{"compound": "LiCuVO4", "space_group": "Imma, orthorhombic", "experimental value": "saturation moment per atom 0.1643 μB (single crystal, in a saturating field, along c, 1.3 K, pulsed-field magnetisation)", "method": "r²SCAN+D3", "remark": "in its own antiferromagnetic order", "magnetization M [μ_B/atom]": 0.0}
{"compound": "Sr2ZnGe2O7 melilite", "method": "r²SCAN", "magnetization M [μ_B/atom]": 0.0}
{"compound": "Ti3BiTe", "space_group": "P2_1/m, monoclinic", "method": "r²SCAN", "magnetization M [μ_B/atom]": 0.0}
{"compound": "CuFe2O4", "space_group": "C2/m", "experimental value": "CuFe2O4 (phase not stated): saturation moment per atom 0.186 μB (0 K, annealed at 360 °C)", "method": "r²SCAN+U", "magnetization M [μ_B/atom]": 0.0}
{"compound": "WCr4Ir", "space_group": "F-43m, cubic", "method": "r²SCAN", "magnetization M [μ_B/atom]": 0.0}
{"compound": "Nb7Ge", "space_group": "C2/m, monoclinic", "method": "r²SCAN", "magnetization M [μ_B/atom]": 0.0}
{"compound": "tetrataenite (FeNi)", "experimental value": "FeNi (alloy, Fm-3m): saturation moment per atom 1.64 μB (magnetic induction)", "method": "r²SCAN", "magnetization M [μ_B/atom]": 1.7}
{"compound": "CrTa2O6", "space_group": "C2/m", "method": "r²SCAN+U", "magnetization M [μ_B/atom]": 0.0}
{"compound": "Nb6VMo", "space_group": "I4/mmm, tetragonal", "method": "r²SCAN", "magnetization M [μ_B/atom]": 0.2}
{"compound": "Co5In2Ni", "space_group": "R3m, rhombohedral", "system": "ε_biax = -2% in the (10-10) plane", "method": "r²SCAN", "magnetization M [μ_B/atom]": 1.2}
{"compound": "HfZr2N4", "space_group": "Cmcm, orthorhombic", "method": "HSE", "magnetization M [μ_B/atom]": 0.0}
{"compound": "Hf3Mn2Ga", "space_group": "P4/mmm, tetragonal", "method": "r²SCAN", "magnetization M [μ_B/atom]": 0.0}